| Compound | Symmetry | System | Functional | Remark | Result | experiment |
|---|---|---|---|---|---|---|
| AgInTe2 | I-42d | - | DFT-PBEsol | - | elastic constant C44 20.06 GPa; Poisson's ratio (Hill average) 0.354; longitudinal speed of sound in a polycrystal 3.253 km/s; transverse speed of sound in a polycrystal 1.547 km/s; elastic Debye temperature 161.6 K | longitudinal speed of sound 3.12 km/s (at room temperature, by ultrasonic pulse-echo, on a polycrystal), transverse speed of sound 1.516 km/s (diamond-like, ceramic, ultrasonic resonance interference), Debye temperature 156 K (chalcopyrite, calorimetric, 0 K value, low-temperature specific heat) |
| PbF2 | P4/nmm, #129 | - | hybrid DFT (HSE06) | - | computed least direct gap 5.30 eV | PbF2 (CaF2 type, Fm-3m): band gap 5.0 eV (approximate) |
| CaLi2GeO4 | Pmn21, #31 | - | DFT (r2SCAN) | - | largest coupling of a longitudinal thickness vibration 8.8 %; largest longitudinal piezoelectric strain coefficient 13.7 pC/N; largest longitudinal piezoelectric stress coefficient 1.07 C/m²; largest transverse coefficient e31,f of a clamped film 1.57 C/m²; largest longitudinal piezoelectric voltage coefficient 127.7 mV m/N; largest harvesting figure e31,f²/ε 27.2 GPa | - |
| AgLi4H3 | R-3m, #166 | wavelength: 633, thickness: 10 | DFT (r2SCAN) | - | redness a* -3; yellowness b* 40; chroma C* 40; share of sunlight that a flat surface absorbs 47 %; transmittance of daylight through a film 10 nm thick 85 %; width of the hyperbolic range of photon energy 2.06 eV | - |
| PbGe5Te6 | P3m1, #156 | - | r2SCAN+rVV10, an upper bound | - | depth of the polar well 15.0 meV per atom; barrier to reversing the polarisation 15.0 meV per atom | - |
| CsCu2S2 | I4/mmm | (001) surface | DFT-PBE | - | work function 1.6 eV | - |
| PbRb2F6 | P31c, #159 | - | DFT (r2SCAN) | - | static dielectric constant 7 | - |
| Ni3InN | Pm-3m | - | DFT-PBEsol | - | volume 11 Å³/atom | - |
| ZnPtC4N4 | P42/mcm, #132 | - | r2SCAN, of the electrons alone, at long wavelengths | - | refractive index 1.636; birefringence 0.131 | - |
| chalcopyrite ZnSiAs2 | - | on the lattice of ZnGeAs2 | DFT-PBE | - | computed smallest direct gap 0.509 eV | unstrained ZnSiAs2 (chalcopyrite, I-42d): smallest direct gap 2.12 eV (300 K, A transition, pseudodirect material) |
| ordered CdS0.5Se0.5 | P-4m2, #115 | - | HSE06@PBE | - | computed band gap 1.6 eV | - |
| KNb3Se6 | P6322 | - | DFT (r2SCAN) | - | density 4.81 g/cm³; cohesive energy 4.70 eV/atom; states at Fermi level 0.62 per eV per atom | - |
| MoS2 | - | two-dimensional (2D) nanosheet, +1.2% biaxial strain in its plane | WC | - | ionization energy 5.9 eV | - |
| Sc6Pt2Be | P-62m | - | DFT (r2SCAN) | - | density 6.09 g/cm³; cohesive energy 4.98 eV/atom; states at Fermi level 0.581 per eV per atom | - |
| CoP2 | P21/c | (010) surface, 11.1 Å film | PET-OMat-S (machine-learned potential) | - | surface energy 1.5 J/m2 | - |
| AlSb(100) slab | Cmcm, #63 | 10.9 Å film | PBE+D4+SOC | doubtful: it includes the strain energy of another functional's geometry | surface energy 0.7 J/m2 | - |
| Tl2FeAuCl6 | I4/mmm | - | r2SCAN+U+rVV10 | - | formation energy -0.9 eV/atom | - |
| antifluorite Rb2Se | Fm-3m | - | r2SCAN+rVV10 | - | density 3.27 g/cm³; energy above competing phases -161 meV/atom; cohesive energy 2.72 eV/atom | density 3.22 g/cm³, cohesive energy 2.78 eV per atom (heats of formation) |
| AuNaBr4 | I4/mcm, #140 | - | r2SCAN+rVV10 | without LO-TO splitting | highest zone-center phonon frequency 233 cm-1 | - |
| rock-salt ScP | Fm-3m | - | PW91 | - | density of states within about 0.2 eV of the Fermi level 0.128 states/eV per atom | - |
| ordered Ta0.5Nb0.5HSe2 | P-6m2, #187 | - | r2SCAN+rVV10 | - | density 7.23 g/cm³; energy above competing phases -1 meV/atom; cohesive energy 4.70 eV/atom | - |
| Li3Sb | Fm-3m, #225 | -0.8% uniaxial strain along [110] | DFT-PBE | doubtful: the result may have an error that comes from the set-up or the analysis | mean electron effective mass 0.36 m_e | - |
| Nb2ScB6 | P6/mmm, #191 | - | DFT-PBEsol | - | volume 9 Å³/atom | - |
| ZrCs2F6 | P-3m1, #164 | - | r2SCANh | - | computed least direct gap 8.86 eV; density 4.44 g/cm³; energy above competing phases -34 meV/atom | - |